Computed values

Ag2SnTe2Se in Cmc21, gap: HSE06
functional: r²SCAN with the gap of HSE06, with independent particles
thickness giving an optical density (OD) of 3 at a wavelength of 193 nm: 58 nm
thin-film refractive index (n) at λ = 193 nm: 1.75
film k at 193 nm: 1.84

CaScZr₂N₄ in Imma, orthorhombic
functional: r2SCAN
CIELAB lightness L*: 42
a* coordinate in CIELAB color space: -6
b*: -24
colour coordinate C* (CIELAB): 25

InGa₂AlP₄ in P1, triclinic
functional: HSE06
theoretical largest eigenvalue gap in the neighborhood of the Fermi level: 1.205 eV
theoretical energy separation between the highest filled and lowest empty states: 1.205 eV

Li₂PbI₄ in C2/m, monoclinic
functional: r²SCAN+rVV10
energy offset between the first and second valence bands: 0.36 eV

Zr2O3 in Pnma
functional: r2SCAN
ΔE_hull: 49 meV/atom
cohesive energy Ec: 7.34 eV/atom
crystallographic density Dx: 6.86 g/cm³

ErYO₂(CN₂) in P3m1, trigonal
functional: r2SCAN
E_f: -2.43 eV/atom

Ba₂VBr₆ in P2₁/c, monoclinic
functional: r²SCAN+U+rVV10
electron m* (∥ b): 5.0 m₀
a-axis electron effective mass: 31 m₀

RbKPdC₂ in P3m1, trigonal
functional: vdW-DF-C09
remark: without LO-TO splitting
highest Γ-point phonon frequency: 1829 cm-1
experiment: RbKPdC2 (alloy, P-3m1): highest zone-centre phonon 1842 cm⁻¹ (Raman)

C₄H₄ILiO₅ in P2₁/c, monoclinic
functional: r²SCAN+rVV10
in-plane electron effective mass: 3.4 m₀
me* (DOS): 4.8 m₀
Nc at 300 K: 2.6e+20 per cm³
CB1–CB2 separation: 0.00 eV
valence-band hole effective mass: 3.2 m₀
hole effective mass parallel to the layers: 8.0 m₀

Ca₄Sb₂S in I4̄2d, tetragonal
functional: HSE06 with spin–orbit coupling
thermopower S (undoped, a direction, 900 K): 773 μV K⁻¹
intrinsic Scc(900 K): -139 μV K⁻¹

CeMn₂Al₁₀ in Cmcm, orthorhombic
functional: r2SCAN
main component Vzz of the EFG tensor at Mn: 0.96 ×10²¹ V/m²
EFG asymmetry parameter η at the Mn site: 0.90
absolute value of the nuclear quadrupole coupling constant of manganese: 7.68 MHz
highest NQR transition frequency for Mn: 2.06 MHz

Ti₃Cr₅ in Im3̄m, cubic
functional: PET-OMat-S (machine-learned potential)
K0: 103 GPa